DFT results

compound & space group & case & theory & remark & result & measured \\
\hline
trigonal BaSi2 & - & - & r²SCAN & - & bulk modulus 55 GPa & BaSi2 (Pnma): bulk modulus = 27.94 GPa (powder, high-pressure X-ray diffraction) \\
amorphous aluminum scandium oxynitride (Sc/(Al+Sc) = 0.2, N/(N+O) = 0.35) & - & - & r²SCAN & a learned potential made the glass & static dielectric constant 10.850 & - \\
P4/mbm Mo3B2(100) on P63/mmc YCuO2(11-22) & - & - & r2SCAN+rVV10 & - & shortest distance across the interface 2.04 Å; dipole-induced potential shift at the interface 0.722 eV & - \\
RbBiCr4O14 & P21/c & Rb vacancy, in equilibrium with the phases into which the crystal would decompose & r2SCAN with HSE06 band edges & further charges may be stable & midgap formation energy 0.85 eV & - \\
blödite-type Na2Mn(SO4)2·4H2O & - & - & r2SCAN+U & - & density-of-states mass of conduction electrons 0.33 m₀; conduction-band effective DOS at 300 K 4.7e+18 cm⁻³; energy of the next same-spin conduction band above the lowest conduction band 1.22 eV; energy distance to the bottom of the conduction band of opposite spin 0.18 eV; hole DOS effective mass 15 m₀; valence band effective density of states N_v at 300 K 1.4e+21 cm⁻³ & - \\
NbV2O6 & P4_2/mnm, no. 136 & - & r²SCAN & - & bulk modulus 239 GPa & - \\
AuF & P2_1/m, no. 11 & positive charge carriers (holes) & r2SCAN + SOC & The undoped crystal's own electrons and holes change the coefficient by 10 μV/K or more up to 10²⁰ per cm³ at 300 K, up to 10²⁰ at 600 K and up to 10²⁰ at 900 K, and the second set's often at heavier doping and lower temperature too. Those values hang on the overlap, and on giving electrons and holes the same relaxation time. r2SCAN can close a real gap. HSE06 gives these bands a gap of 0.23 eV & Seebeck coefficient at 300 K and a carrier concentration of 1e+18 cm⁻³ 11 μV/K; Seebeck coefficient at 300 K and a carrier concentration of 1e+19 cm⁻³ 14 μV/K; Seebeck coefficient at 300 K and a carrier concentration of 1e+20 cm⁻³ 38 μV/K; Seebeck coefficient at 300 K and a carrier concentration of 1e+21 cm⁻³ 12 μV/K & - \\
Hf2NiRh & P21/m & - & r²SCAN & - & ε′(633 nm) -1.6; ε_2 at 633 nm 22 & - \\
TaV2Sb & Ama2, no. 40 & - & r²SCAN & - & smallest vanadium–vanadium separation d_min 2.51 Å; nearest-neighbour bond length d(Ta–V) 2.52 Å; nearest-neighbour bond length d(V–Sb) 2.77 Å & - \\
LaY2Sn & P4/mmm, no. 123 & - & r²SCAN & - & ε′(633 nm) -3.6; ε_2 at 633 nm 17 & - \\
SrSb2 & P2_1/m, no. 11 & - & r2SCAN+rVV10 & - & shear modulus G 21.1 GPa; modulus of elasticity in tension 53.1 GPa; Poisson coefficient 0.26; crystal density 5.76 g/cc; bulk modulus (K) 34.4 GPa; universal anisotropy index A^U 1.4 & - \\
Sc4AuC2S & P-6m2 & - & r²SCAN & metallic, and in good metals electrons carry most of the heat & ratio of bulk to shear moduli (K/G) 1.87; speed of sound (longitudinal) 6.09 km/s; shear sound velocity 3.40 km/s; Debye-averaged speed of sound 3.79 km/s; T_D 447 K; κ_L,min 1.1 W/(m K) & - \\
Ba8Rh3S & R-3m, no. 166 & - & r2SCAN+rVV10 & metallic, and in good metals electrons carry most of the heat & ratio of bulk to shear moduli (K/G) 2.04; speed of sound (longitudinal) 2.18 km/s; shear sound velocity 1.19 km/s; Debye-averaged speed of sound 1.32 km/s; T_D 113 K; κ_L,min 0.21 W/(m K) & - \\
wurtzite MgO & P6_3mc, no. 186 & absolute temperature 300 K & r²SCAN & - & 50% thermal conductivity accumulation frequency 176 cm⁻¹; 90% thermal conductivity accumulation frequency 325 cm⁻¹ & - \\
infinite-layer SrCuO2 & - & - & r²SCAN & - & atomic volume 13.2 A^3/atom & - \\
V2WP3 & Pmc21 & - & r²SCAN & - & C11 317 GPa; C12 120 GPa; C13 84.6 GPa; C22 340 GPa; C23 114 GPa; C33 277 GPa & - \\
La3SnSi & Cmmm, no. 65 & - & r²SCAN & - & η_Q(Sn) 0.78; silicon electric field gradient (V_zz) 2.59 ×10²¹ V/m²; η_Q(Si) 0.27 & - \\
Cd2AsCl2 & P2_1/c, no. 14 & - & r2SCAN + SOC & - & spin splitting of the valence band 0.00 meV; linear spin-splitting coefficient for holes 0.00 eV Å; magnitude of the conduction-band spin splitting 0.00 meV; CB spin-splitting coefficient α 0.00 eV Å & - \\
La8Sc2In & C2/m, no. 12 & - & r²SCAN & - & C44 27.2 GPa; C55 13.8 GPa; C66 24.4 GPa; C15 -5.6 GPa; C25 -0.4 GPa; C35 6.1 GPa & - \\
Pnma Sb2Se3(100) on F-43m CdTe(110) & - & - & r2SCAN+rVV10 with HSE06 band edges & - & VBO (Sb2Se3 relative to CdTe) -0.21 eV; CBO (Sb2Se3 relative to CdTe) -0.16 eV & - \\
MnInGaTe4 & I-4, no. 82 & in the MgInGaTe4 lattice & GGA-PBEsol & - & lowest ω_opt(Γ) (< 0 if imaginary) 48.68 cm⁻¹ & - \\
AgZn2AlTe4 & I-42m, no. 121 & (001) face, outermost layer half a layer of Zn, subsurface 2 Te & r2SCAN+rVV10 & - & surface energy 0.48 J/m² & - \\
LiPaSn2S5 & Cmc2_1, no. 36 & - & r2SCAN+rVV10 & - & average Li Bader charge 0.89 e; average Pa Bader charge 2.32 e; average Sn Bader charge 1.08 e; average S Bader charge -1.07 e & - \\
CuInF6 & R-3, no. 148 & - & r²SCAN & - & copper electric field gradient (V_zz) 0.084 ×10²¹ V/m²; η_Q(Cu) 0.00; Cu NQCC (absolute value) 0.445 MHz; highest NQR transition frequency for Cu 0.223 MHz; indium electric field gradient (V_zz) -0.91 ×10²¹ V/m²; η_Q(In) 0.00 & - \\